First-principles data

Task: estimate the r2SCAN result for Ga₃PtPd₂Mg₃ (P-62m, no. 189).
Answer: unscreened Drude plasma frequency ħω_p 5.03 eV, minimum unscreened plasma energy over polarizations 4.73 eV, lowest plasmon frequency 14.21 eV, Q_LSP (−ε′/ε″) at 633 nm 1.3, solar absorptance of an opaque sample 23 % and visible transmittance T_vis at a film thickness of 10 nm 25 %

Task: estimate the PBE0 result for distorted rutile molybdenum(IV) oxide.
Answer: computed energy band gap 1.07 eV

Task: estimate the r2SCAN result for IrCuZnSn (I-4m2).
Answer: lowest zone-center optical phonon frequency (negative if imaginary) 90.59 cm⁻¹

Q: What does PBEsol give for TaVIr2O8 (Immm) (-1% biaxial strain in the (001) plane)?
A: The lowest zone-center optical phonon frequency (negative if imaginary) is 46.80 cm⁻¹.

Q: What does r2SCAN+U give for URb₅F₉ (Cmc2₁, no. 36)?
A: The E above hull is 0.0 meV per atom and the ρ_calc is 4.71 g cm⁻³.

Task: estimate the r2SCAN+rVV10 result for TlZnScCl6 (P-31c).
Answer: Zn–Cl nearest-neighbor distance 2.46 Å, Sc–Cl nearest-neighbor distance 2.49 Å and Tl–Cl nearest-neighbor distance 3.15 Å

Q: What does r2SCAN+rVV10 give for the (110) facet of TiCs₂Te₃ (Cmcm, no. 63) (remark: perhaps lowered by a distortion)?
A: The surface energy is 0.27 J/m^2.

Q: What does HSE06 give for Cd2HgS2Se (Cm)?
A: The maximum phonon frequency at Γ (simulation cell) is 281.9 cm⁻¹.

Task: estimate the r2SCAN result for PtY₆O₁₂ (R-3, no. 148).
Answer: saturation magnetization 0.091 T and spin polarisation at the Fermi level -100 %

Q: What does HSE06 give for K2CAs2 (C2/m)?
A: The ρ_calc is 2.475 g cm⁻³, the ⟨dNN⟩ is 2.273 Å, the a is 7.082 Å, the lattice constant b is 6.919 Å, the lattice constant c is 6.899 Å and the interaxial angle β in the conventional cell is 107.7 °.

Q: What does r2SCAN, with a core hole give for SnCd₄Zr₅B₈ (R3m, no. 160) (element: Sn)?
A: The mean EB(Sn 3d5/2) with the core hole included is 484.79 eV and the largest Sn 3d5/2 core-level shift between any two sites is 0.00 eV.

Q: What does EAM (force field) give for WPt5 (P-62m)?
A: The C44 is 25.48 GPa, the VRH Poisson's ratio is 0.412, the aggregate compressional wave velocity VP is 3.735 km/s, the transverse elastic wave velocity in the polycrystal is 1.441 km/s and the θD^el is 194.4 K.

As measured, the interface of Si with Ge has a conduction band offset of 0.23 eV (in size, 298 K, n-Ge on p-Si heterojunction, capacitance-voltage) and a valence band offset of 0.81 eV (Ge's edge is the higher, strained Ge on (001) Si).
Q: What does HSE06 with spin–orbit coupling give for the Ge/Si heterojunction on a (001) Si₀.₆₂₅Ge₀.₃₇₅ substrate?
A: The barrier height for electrons going from Ge to Si is -0.628 eV, the barrier height for holes going from Ge to Si is 0.854 eV, the computed bandgap of Ge is 0.649 eV and the computed bandgap of Si is 0.875 eV.

Q: What does r2SCAN+rVV10 give for Sr5Sb2OS (P4/mmm)?
A: The in-plane (ab) hole effective mass is 0.24 m_0 and the mh* (∥ c) is 2.9 m_0.

Q: What does HSE06 with spin–orbit coupling give for the In₀.₄₃₇₅Al₀.₁₂₅Ga₀.₄₃₇₅As/Ga₀.₂₅Al₀.₇₅As heterojunction on a (001) In₀.₁₂₅Al₀.₈₇₅As substrate?
A: The barrier height for electrons going from In0.4375Al0.125Ga0.4375As to Ga0.25Al0.75As is 0.489 eV, the barrier height for holes going from In0.4375Al0.125Ga0.4375As to Ga0.25Al0.75As is 0.422 eV, the computed bandgap of In₀.₄₃₇₅Al₀.₁₂₅Ga₀.₄₃₇₅As is 0.976 eV and the computed bandgap of Ga0.25Al0.75As is 1.89 eV.

Q: What does HSE06 give for magnesium incorporated on the erbium sublattice (MgEr) in MoErO₄F (P2₁/c, no. 14) (remark: further charges may be stable; 4f levels left out)?
A: The trap level Et − Ev (0/1−) is 0.94 eV and the trap depth Ec − Et (0/1−) is 4.30 eV.

Task: estimate the r2SCAN with HSE06 band edges result for Ho on Ca's site in CaSi(BO3)2 (R-3) (in the growth that favours it most).
Answer: defect formation energy at the valence band maximum (q = +1) -3.73 eV, defect formation energy at the valence band maximum (q = 0) 2.97 eV, defect formation energy at the valence band maximum (q = -1) 9.75 eV, defect formation energy at the valence band maximum (q = -2) 16.99 eV and defect formation energy at the valence band maximum (q = -3) 24.39 eV

Task: estimate the r2SCAN result for MnFe₂Ge (P4/mmm, no. 123).
Answer: logarithmic volume derivative of the magnetic moment 0.74 and B 163 GPa

Task: estimate the r2SCAN result for InPd₄Ba₂Ge (P-3m1, no. 164).
Answer: Pd–Ge nearest-neighbor distance 2.65 Å, Pd–In nearest-neighbor distance 2.67 Å and Ba–Pd nearest-neighbor distance 3.18 Å

Q: What does r2SCAN+U give for TiRb₂F₅ (Immm, no. 71)?
A: The net spin moment is 0.00 Bohr magnetons per atom.

Task: estimate the r2SCAN+rVV10 result for SnCaTe₂ (P4/mmm, no. 123).
Answer: E above hull 11 meV per atom, cohesive energy 3.77 eV atom⁻¹, ρ_calc 5.36 g cm⁻³ and formation energy with SOC -1.083 eV atom⁻¹

Task: estimate the HSE06 with spin–orbit coupling result for p-type carriers in SnBi₃Ag₃Se₈ (R-3m, no. 166).
Answer: thermopower at 900 K for a doping level of 1e+18 cm⁻³ 103 μV/K, thermopower at 900 K for a doping level of 1e+19 cm⁻³ 270 μV/K, thermopower at 900 K for a doping level of 1e+20 cm⁻³ 294 μV/K and thermopower at 900 K for a doping level of 1e+21 cm⁻³ 135 μV/K

As measured, unstrained Sb2Se3 (orthorhombic Pbnm, Pnma) has a highest zone-centre phonon of 213.3 cm⁻¹ (single crystal, Raman spectroscopy).
Task: estimate the HSE06+D3 result for orthorhombic Sb2Se3 (Pnma) (-3% biaxial strain in the (010) plane, other dimensions held) (remark: without LO-TO splitting).
Answer: maximum zone-center phonon frequency (no LO-TO splitting) 238 cm⁻¹

Q: What does PBEsol give for PtY₃Mg₃Si₂ (P-62m, no. 189)?
A: The lowest zone-center optical phonon frequency (negative if imaginary) is 96.35 cm⁻¹, the e-ph resistivity at 300 K (I ∥ ab) is 63.87 μΩ·cm, the c-axis resistivity due to electron-phonon scattering at 300 K is 28.00 μΩ·cm, the e-ph coupling constant is 0.276 and the average distance an electron travels between collisions at 300 K is 6.746 nm.

Task: estimate the r2SCAN+rVV10 result for Cs3Ce2AcS6 (C2/m).
Answer: E above hull 5 meV per atom, cohesive energy 4.92 eV atom⁻¹, ρ_calc 4.67 g cm⁻³ and formation energy with SOC -2.145 eV atom⁻¹

Task: estimate the r2SCAN result for SnV₂Ti (P4₂/mmc, no. 131).
Answer: logarithmic volume derivative of the magnetic moment 1.86 and B 113 GPa

Q: What does r2SCAN give for LiB₆N₄ (P-3m1, no. 164)?
A: The formation energy is -0.93 eV atom⁻¹.

Task: estimate the r2SCAN+rVV10 result for Rb3Ce3NpS8 (R-3m).
Answer: electron density-of-states effective mass 9.3 m_0, effective DOS Nc (T = 300 K) 7.1e+20 cm⁻³, CB1–CB2 separation within the CBM spin channel 0.00 eV, energy distance to the bottom of the conduction band of opposite spin 0.77 eV, hole density-of-states effective mass 21 m_0 and VB effective density of states at 300 K 2.3e+21 cm⁻³

Task: estimate the rMS-RPBEl result for AlTi₂ (P6₃/mmc, no. 194) (in the Ti₂Sn lattice).
Answer: DOS within ~0.2 eV of EF 1.272 states/eV per atom

Q: What does r2SCAN give for BeNpP (P6₃/mmc, no. 194)?
A: The interband part of Im ε(ω) at a photon energy of 0.5 eV is 53, the interband part of Im ε(ω) at a photon energy of 0.75 eV is 33, the interband part of Im ε(ω) at a photon energy of 1 eV is 30, the interband part of Im ε(ω) at a photon energy of 1.25 eV is 28, the interband part of Im ε(ω) at a photon energy of 1.5 eV is 22 and the interband part of Im ε(ω) at a photon energy of 2 eV is 18.

Task: estimate the HSE06 result for the (001) facet of Cd₃Mg₂Se₅ (I-4m2, no. 119) (top layer half a plane of Cd, then Se, Mg, Se, Cd, Se and Cd, from the bulk band edges).
Answer: surface ionization potential (IP) 6.25 eV

Task: estimate the HSE06 result for titanium incorporated on the tantalum site (TiTa) in amorphous Ta₂₈.₅₇O₇₁.₄₃ (remark: this method missed its lab check; a learned potential made the glass).
Answer: σ of the vertical level E − EV over sites, q = 0 → -1 0.15 eV and σ of the vertical level E − EV over sites, q = -2 → -1 0.38 eV